KHf2PbSe6 (C2/c, no. 15)
functional: r2SCAN
cell volume per atom: 29 A^3/atom

LaAgSn (P63/mmc, no. 194)
functional: r2SCAN
cell volume per atom: 27 A^3/atom

CdBe2Se3 (Cc, no. 9)
functional: HSE06
cell volume per atom: 20 A^3/atom

PdInAu2Sn2 (R3m, no. 160)
functional: HSE06
cell volume per atom: 23 A^3/atom

ScAl4P5 (I-4, no. 82)
functional: HSE06
cell volume per atom: 22 A^3/atom

RbSrPO4 (Pnma, no. 62)
functional: r2SCAN
cell volume per atom: 15 A^3/atom

Ag2Nb(S2)(P2S6) (Pnma)
functional: HSEsol
cell volume per atom: 21 A^3/atom
observed: volume = 20.92 Å³/atom (diffraction)

AgAuGaBO4 (I-4)
functional: PBEsol
cell volume per atom: 11 A^3/atom